Computed values

r2SCAN gives Pd₂Sn₃ (P-3m1) a lowest zone-centre optic mode frequency (negative when imaginary) of 43.85 cm⁻¹. r2SCAN gives Sr₂MgZrS₅ (Cmc2₁) an electron DOS effective mass of 1.3 m0, an effective density of states at the conduction band edge at 300 K of 3.7e+19 cm⁻³, a CB1–CB2 separation of 0.09 eV, a hole effective mass of 0.94 m0, a m_dh* of 1.1 m0 and an effective density of states in the valence band at 300 K of 2.7e+19 cm⁻³. r²SCAN+rVV10 predicts that the ThTe₃ homobilayer has an out-of-plane interlayer force constant per unit area of 38.6 GPa/nm, a k_s of 11.9 GPa/nm and a van der Waals gap (nucleus to nucleus) of 3.29 Å. PBEsol+DMFT at 600 K with a fixed double counting gives Th₂Tc₃Co (C2/m) (double counting: fixed, kelvin: 600) a magnetic-ion character at the poorer band edge in DMFT, set to 0 if gapless or if a wide band determines the gap of 0.00 %. r2SCAN gives Na₂ScInSe₄ (P2/m) a density of 4.60 g/cm3, a signed distance to the hull of all other phases (positive above) of 17 meV per atom and a cohesion energy of 3.75 eV atom⁻¹. SCAN+rVV10 predicts that C₃H₁₂GaN (R3m) has a reciprocal of the direction-averaged inverse hole effective mass of 1.889 m0. r2SCAN predicts that Cs₂RbCaF₆ (Fm-3m) has a magnetization of 0.053 T and a spin polarisation at the Fermi level of -100 %. r2SCAN predicts that Sc2V3Si4 (P21/c) has a density of states at the Fermi energy of 0.45 per eV per atom. r2SCAN predicts that a (131) slab of Ta₅Mo₄B₂ (Cmmm) has a work function φ of 4.37 eV. r2SCAN gives Ca on InAs(110) an areal energy density of the interface of -3.35 J m-2. r2SCAN predicts that TiCrSb (Pnma) has a calculated energy band gap of 0.00 eV. r²SCAN+rVV10 gives C₄H₆O₃ (P2₁/c) an occupation n_2p per C atom of 2.6, an occupied C 2p band centre relative to the VBM of -4.42 eV, an occupation n_1s per H atom of 0.7, an occupied H 1s band centre relative to the VBM of -4.31 eV, an occupation n_2p per O atom of 4.6 and an occupied O 2p band centre relative to the VBM of -3.05 eV. PBE gives fluorite-type LaH2 (Fm-3m) a volume per atom of 15.1 Å³ per atom. Experiment gives it a volume of 15.17 Å³/atom (diffraction). r2SCAN gives Hf6NbSn2 (P-62m) a reflectivity for light of wavelength 450 nm of 53 %, a reflectivity for light of wavelength 550 nm of 54 %, a reflectivity for light of wavelength 633 nm of 56 % and a reflectivity for light of wavelength 650 nm of 57 %. r²SCAN+rVV10 gives RbSnSbI₆ (P312) an energy above the hull (EAH) of 49 meV per atom, a cohesion energy of 2.44 eV atom⁻¹, a density of 4.32 g/cm3 and a formation energy with SOC of -0.668 eV atom⁻¹. PBEsol gives MAX-phase Cr₂AlC a G-modulus of 147 GPa and a Young's modulus of elasticity of 355 GPa. Experiment gives it a shear modulus of 116 GPa (sample of density 5.1 g/cm3) and a Young's modulus of 288 GPa. r2SCAN predicts that La₄Ir₂Sb (Cmcm) has an electric field gradient (EFG) V_zz at antimony nuclei of -7.18 ×10²¹ V/m², a (V_xx − V_yy)/V_zz at the Sb site of 0.04, a Sb quadrupolar coupling constant C_Q (absolute value) of 94.3 MHz and a highest Sb NQR frequency of 28.3 MHz. r²SCAN+rVV10 predicts that BaCaS2 (R-3m) (at 600 K) has a third-order anharmonic force in classically sampled thermal configurations as a percent of the harmonic force of 26, a four-phonon percentage of the total scattering rate of heat-carrying phonons of 12 and a percentage contribution of tunneling to thermal conductivity of 6. r²SCAN+rVV10 predicts that C₂H₁₁N₂O₄P (P2₁/c) has an occupation n_2p per C atom of 2.9, an occupied C 2p band centre relative to the VBM of -5.08 eV, an occupation n_1s per H atom of 0.5, an occupied H 1s band centre relative to the VBM of -6.00 eV, an occupation n_3p per P atom of 1.1 and an occupied P 3p band centre relative to the VBM of -4.55 eV. r2SCAN gives Na₅RuO₄ (C2/m) a total magnetic moment per atom of 0.00 μ_B/atom. HISS predicts that C₁₀H₁₈Br₂N₄S₂Sn (P-1) (-2.4% uniaxial deformation along [010]) (remark: doubtful: the cells may differ in a second way, such as a distortion that only some of them made, so their differences needn't come from the stated change) has a calculated lowest direct bandgap of 4.935 eV and a reciprocal of the direction-averaged inverse hole effective mass of 2.717 m0. r²SCAN shifted to the HSE06 gap gives K₈(H₆TeO₆)(P₈O₂₄)·2H₂O (P-1) a static index of refraction (electronic only) of 1.52, an ion-clamped dielectric constant of 2.32, an index of refraction n for 589 nm light of 1.53, a long-wavelength birefringence of 0.032, an optical anisotropy Δn (589 nm) of 0.032 and an Abbe number of 78. HSE06+D3 gives TaW₄TcS₁₂ (Pmmn) a total magnetic moment per atom of 0.00 μ_B/atom. r2SCAN gives ScMnSi (P4/nmm) a DOS within ~0.4 eV of E_F of 0.621 states/eV per atom, a spin polarisation of the electronic states near the Fermi level of -9.67 %, a Voigt–Reuss–Hill shear modulus of 77.39 GPa, a Hill Young's modulus E_H of 190.1 GPa, an elastic constant C11 of 190.0 GPa and an elastic constant C12 of 99.63 GPa.